Computed values

Zr4PtCu (P4/mmm) / HSE06 hybrid DFT / average volume per atom 19.8 A^3/atom
TaSbO4 (Pna21) / r2SCAN+rVV10 / average volume per atom 13.3 A^3/atom; vs lab value: TaSbO4 (Pnna): volume = 13.37 Å³/atom (diffraction)
monoclinic Tl3Ba2US6 (C2/m) / r2SCAN+rVV10 / average volume per atom 29.8 A^3/atom
TaVPt<sub>8</sub> (Cmmm) / r2SCAN meta-GGA / average volume per atom 15.2 A^3/atom
CuAuSn (I4/mmm), (001) biaxial strain, ε = +1% / r2SCAN meta-GGA / average volume per atom 18.2 A^3/atom
Po3TeCl4 (Cm) / r2SCAN+D3(BJ)-ATM / average volume per atom 31.2 A^3/atom
Hf<sub>2</sub>CP (P6<sub>3</sub>/mmc) / DFT-LDA / average volume per atom 14.5 A^3/atom
Mn2Co21B6 (Fm-3m), +1.5% biaxial strain in the (001) plane / PET-OMat-S (machine-learned potential) / average volume per atom 9.8 A^3/atom
rhombohedral bismuth (R-3m), -0.75% [11-20] uniaxial strain / r2SCAN meta-GGA / average volume per atom 36.6 A^3/atom; vs lab value: unstrained Bi (R-3m): volume = 35.07 Å³/atom (78 K, diffraction)
ordered BaMg<sub>0.5</sub>Cd<sub>0.5</sub>ZnSe<sub>3</sub> (C2/m), (010) biaxial strain, ε = +0.8% / r2SCAN meta-GGA / average volume per atom 26.3 A^3/atom
Ra<sub>2</sub>AgScO<sub>4</sub> (P4/mmm) / r2SCAN meta-GGA / average volume per atom 18.5 A^3/atom
C<sub>8</sub>H<sub>5</sub>F<sub>3</sub>O<sub>2</sub> (P2<sub>1</sub>/c) / r2SCAN+rVV10 / average volume per atom 9.7 A^3/atom
FeNi<sub>2</sub>Au (R-3m), (0001) biaxial strain, ε = -1.5% / CHGNet 0.3.0 (machine-learned potential) / average volume per atom 13.1 A^3/atom
Na<sub>3</sub>Mn<sub>2</sub>HfS<sub>6</sub> (C2/m) / r2SCAN meta-GGA / average volume per atom 19.4 A^3/atom
ordered Sr<sub>0.75</sub>Ca<sub>0.25</sub>HBr (P4mm) / r2SCAN+rVV10 / average volume per atom 20.6 A^3/atom
Cs<sub>2</sub>GaH<sub>3</sub>P<sub>4</sub>O<sub>14</sub> (P2<sub>1</sub>/c) / r2SCAN meta-GGA / average volume per atom 14.2 A^3/atom; vs lab value: volume = 14.11 Å³/atom (diffraction)